* Sc4S2TeSeH4 [C2/m]: HSE06 computed E_gap 1.72 eV
* Ba2SnS4 [P2_1/c]: HSE06 computed E_gap 3.02 eV
* Au2UI8 [P-1]: r²SCAN+rVV10 computed E_gap 0.00 eV
* ScMgAlO4 [R3m]: HSE12s computed E_gap 6.47 eV
* MgHfCuAu [F-43m]: r2SCAN computed E_gap 0.00 eV
* BaCaHgP2 [Cmc2_1]: HSE06 computed E_gap 1.18 eV
* Ca4Zn2As2BiSb [Cm]: r2SCAN computed E_gap 0.66 eV
* Mg2CdZnO4 [P-4m2], 6 GPa: GW (G₀W₀@r²SCAN) computed E_gap 3.40 eV
* Cu7Si [Fm-3m], +0.5% uniaxial strain along [110]: PBEsol computed E_gap 0.00 eV
* CaLaCoNbO6 [P2_1]: HSE06 computed E_gap 3.88 eV
* K2Np3TiO12 [R-3m]: HSE06 computed E_gap 3.37 eV
* Na2SmBiSe4 [P2/m]: HSE06 (remark: 4f levels left out) computed E_gap 2.23 eV
* AgRhGeS4 [Imma]: PBEsol+DMFT computed E_gap 0.98 eV
* Na3Cr3GeO8 [R-3m]: HSE06 computed E_gap 4.74 eV
* Mn3Po2Te [Pmmn]: HSE06 computed E_gap 1.86 eV
* CoNiAs [Pnma]: r2SCAN computed E_gap 0.00 eV
* SrPd3O4 [Pm-3n]: HSE06 with spin-orbit coupling computed E_gap 0.24 eV; vs experimental value: band gap 0.22 eV (cubic NaPt3O4-type, ceramic, transport measurements)
* Ag2HgSI2 [Cmc2_1]: G0W0 with spin-orbit coupling computed E_gap 2.52 eV
* PbGeSi4N8 [I-4], shear strain of +4.5% between the [100] and [001] directions: r²SCANh computed E_gap 3.03 eV
* Rb3AuCl2 [I4/mmm]: HSE06 computed E_gap 3.38 eV
* MnSnSe3 [P2_1/m]: r²SCAN+rVV10 computed E_gap 0.00 eV
* Fe5Mn3 [I4/mmm]: HSE12 (remark: doubtful: it relaxed to a cell whose proportions differ from the given one's by over 8%) computed E_gap 0.00 eV
* UO3 [Cmcm]: r²SCAN+rVV10 computed E_gap 2.03 eV; vs experimental value: UO3 (phase not stated): band gap 2.3 eV
* SnH5C2PO3 [Cc]: HSE06 computed E_gap 5.08 eV
* Zr2AlSi2 [Immm]: HSEsol computed E_gap 0.00 eV
* PtAu2 [C2/m]: HSEsol computed E_gap 0.00 eV
* Zr3O4 [Fmmm]: r²SCAN+rVV10 computed E_gap 0.00 eV
* Y2Ga3N5 [Imm2]: HSE06 computed E_gap 1.97 eV
* NaCa4B3N6 [R-3m]: DD-r²SCANH computed E_gap 4.36 eV
* SnSi2 [I41/amd]: HSE06 computed E_gap 0.63 eV
* Rh2CoIn [I4/mmm]: r2SCAN (remark: doubtful: the cell isn't fully relaxed) computed E_gap 0.00 eV
* PaPuBr6 [C2/m]: HSE06 computed E_gap 0.59 eV